| Crystal | Space group | Case | Theory | Remark | Result | expt. |
|---|---|---|---|---|---|---|
| orthorhombic Au₂CsF₃ | #71 | in the unit cell of CsAg₂F₃ | r2SCAN | - | lowest zone-center optical phonon frequency (negative if imaginary) -58.51 cm^-1 | - |
| ReB2-type RuB₂ | - | uniaxial strain ε = -1% along [0001] | PBEsol | - | lowest zone-center optical phonon frequency (negative if imaginary) 181.3 cm^-1 | - |
| Nb2Pt | I4/mcm | -1.6% biaxial strain in the (001) plane | r2SCAN | - | lowest zone-center optical phonon frequency (negative if imaginary) 91.92 cm^-1 | - |
| cubic GaIn₃O | #221 | - | MACE-MPA-0 (machine-learned potential) | - | lowest zone-center optical phonon frequency (negative if imaginary) 53.19 cm^-1 | - |
| rhombohedral IrLa₂Ca | #160 | external pressure of 6 GPa | PET-OMat-S (machine-learned potential) | - | lowest zone-center optical phonon frequency (negative if imaginary) 76.64 cm^-1 | - |
| orthorhombic ordered Sc₀.₇₅Ga₀.₂₅N | #65 | -1.5% (010) biaxial strain, out-of-plane dimension fixed | PBEsol | - | lowest zone-center optical phonon frequency (negative if imaginary) 98.61 cm^-1 | - |
| triclinic YBr₂Cl | #1 | in the unit cell of ScBr₂Cl | r2SCAN+D3(BJ) | - | lowest zone-center optical phonon frequency (negative if imaginary) 53.00 cm^-1 | - |
| MgZrIrCu | F-43m | - | WC | - | lowest zone-center optical phonon frequency (negative if imaginary) 107.6 cm^-1 | - |
| orthorhombic Pd₂V | #71 | uniaxial strain ε = -1.6% along [001] | PBEsol | - | lowest zone-center optical phonon frequency (negative if imaginary) 140.6 cm^-1 | - |
| Sc3Y2GaN6 | P3m1 | - | PBEsol | doubtful: two programs disagree under PBEsol | lowest zone-center optical phonon frequency (negative if imaginary) -77.55 cm^-1 | - |
| monoclinic BiAg₃S₂Te₂ | #5 | - | PBEsol | - | lowest zone-center optical phonon frequency (negative if imaginary) 30.32 cm^-1 | - |
| tetragonal ordered LiIn₀.₅Ga₀.₅Se₂ | #121 | - | r2SCAN | - | lowest zone-center optical phonon frequency (negative if imaginary) 69.55 cm^-1 | - |
| tetragonal Zn₄Pt₅W | #123 | - | PBEsol | - | lowest zone-center optical phonon frequency (negative if imaginary) 36.80 cm^-1 | - |
| tetragonal ordered GaP₀.₈₇₅Sb₀.₁₂₅ | #121 | - | PET-OMat-S (machine-learned potential) | - | lowest zone-center optical phonon frequency (negative if imaginary) 69.24 cm^-1 | - |
| chalcopyrite GaAgTe₂ | - | uniaxial strain ε = -1.5% along [110] | HSE06 | - | lowest zone-center optical phonon frequency (negative if imaginary) 32.95 cm^-1 | - |
| rhombohedral Sn₃Hg₅Se₈ | #166 | - | r2SCAN | - | lowest zone-center optical phonon frequency (negative if imaginary) 37.90 cm^-1 | - |
| FrScS2 | P63/mmc | on the lattice of FrScSe2 | PBEsol | - | lowest zone-center optical phonon frequency (negative if imaginary) 28.59 cm^-1; average electronic part of the relative permittivity 6.053; directionally averaged long-wavelength refractive index 2.460; birefringence (ne − no) -0.169 | - |
| tetragonal ordered Cs₀.₂₅K₀.₇₅H | #139 | +2.4% (001) biaxial strain, out-of-plane dimension fixed | PBEsol | - | lowest zone-center optical phonon frequency (negative if imaginary) 58.40 cm^-1; average electronic part of the relative permittivity 2.938; directionally averaged long-wavelength refractive index 1.714; birefringence (ne − no) -0.007 | - |
| SrCuAgSnSSe3 | P1 | - | PBEsol | - | lowest zone-center optical phonon frequency (negative if imaginary) 24.88 cm^-1 | - |
| tetragonal PbCa₃S₄ | #123 | external pressure of 4 GPa | r2SCAN | - | lowest zone-center optical phonon frequency (negative if imaginary) 53.67 cm^-1; average electronic part of the relative permittivity 6.994; directionally averaged long-wavelength refractive index 2.645 | - |
| CrB-type NbB | #63 | - | PET-OMAD-S (machine-learned potential) | - | lowest zone-center optical phonon frequency (negative if imaginary) 198.7 cm^-1 | - |
| Mg4N2Se | Cmcm | - | PBEsol | - | lowest zone-center optical phonon frequency (negative if imaginary) 97.97 cm^-1 | - |
| BeO | P42/mnm | -2% uniaxial strain along [110] | HSE06 | - | lowest zone-center optical phonon frequency (negative if imaginary) 188.8 cm^-1 | - |
| delafossite CuAlO2 | R-3m | +3% biaxial strain in the (10-10) plane | PBEsol | - | lowest zone-center optical phonon frequency (negative if imaginary) 153.9 cm^-1; average electronic part of the relative permittivity 5.681; directionally averaged long-wavelength refractive index 2.383 | unstrained CuAlO2 (R-3m): electronic permittivity = 3.6 (single crystal, along c, refractive index from interference fringes) |